Q: What does r²SCAN+rVV10 with HSE06 band edges give for Li(Cd) in Cd₄Te₃Se (P4̄3m)?
A: The ε(-1/0) − Ev is 0.08 eV and the Ec − ε(-1/0) is 1.36 eV.

Q: What does PBEsol+SOC give for Al₄IrGe (I4₁/amd)?
A: The temperature coefficient of resistivity at 300 K is 0.38 % per K, the 77 K resistivity is 2.4 μΩ cm, the lowest 8 nm nanowire resistivity among the three axes at 300 K is 45 μΩ cm, the current-weighted electron mean free path at 300 K is 11 nm, the Drude relaxation time at 300 K is 13 fs and the κel at 300 K from the Wiedemann–Franz relation is 41 W/m·K.

Q: What does r²SCAN+rVV10 give for C₆H₁₀N₈O₈Zn₃ (P2₁/c)?
A: The energy separation between the two highest valence bands is 0.00 eV.

Task: estimate the r2SCAN result for AgCuTi₂Zr₂ (Pm).
Answer: D(E) averaged from about 0.4 eV below to about 0.4 eV above EF 0.748 states/eV per atom and enthalpy of mixing ΔH_mix from the I4mm end members ZrTiAg and ZrTiCu 23.73 meV/atom

Q: What does r²SCAN+rVV10 give for Ba2Ag4SnBi3 (P-4m2)?
A: The 5p orbital population per Sn atom (occupied states) is 3.0, the tin 5p band centre (filled states only, Fermi level at zero) is -2.43 eV, the 6s orbital population per Bi atom (occupied states) is 1.8, the bismuth 6s band centre (filled states only, Fermi level at zero) is -11.01 eV, the 6p orbital population per Bi atom (occupied states) is 4.1 and the bismuth 6p band centre (filled states only, Fermi level at zero) is -2.45 eV.

Q: What does r²SCAN with the gap of HSE06, with independent particles give for bixbyite alumina?
A: The largest principal value of the long-wavelength refractive index n∞ is 1.70 and the Wemple–DiDomenico oscillator energy is 14.5 eV.

Q: What does r2SCAN give for Cs2KRbCa4Sb4 (I4mm) (-1% uniaxial strain along [100])?
A: The static relative permittivity is 11.

Task: estimate the r²SCAN+rVV10 result for GeVTe3 (R-3).
Answer: density ρ 5.97 g/cc

Q: What does r²SCAN+rVV10 give for Ti₃Pb₂O₈ (C2/m)?
A: The hull distance is 39 meV/atom, the atomisation energy per atom is 6.11 eV/atom, the density ρ is 6.43 g/cc and the formation energy per atom including spin-orbit coupling is -2.697 eV/atom.

Task: estimate the r2SCAN result for Au₂Nb (I4/mmm).
Answer: atomic volume 17 Å³/atom
Experimentally, Au2Nb (P6/mmm) has a volume of 16.89 Å³/atom (diffraction).

Q: What does r2SCAN give for RuFe₂Ti₃ (P3̄m1)?
A: The ΔEf is -0.4 eV/atom.

Task: estimate the r2SCAN result for Ga₂ZnIr₂ (P4/mbm).
Answer: unscreened Drude plasma energy 5.32 eV, smallest principal value of unscreened ħω_p 4.70 eV, energy of the lowest-lying plasmon 18.62 eV, −Re(ε)/Im(ε) at a wavelength of 633 nm 0.32 and opaque-surface solar absorptance α_sol 42 %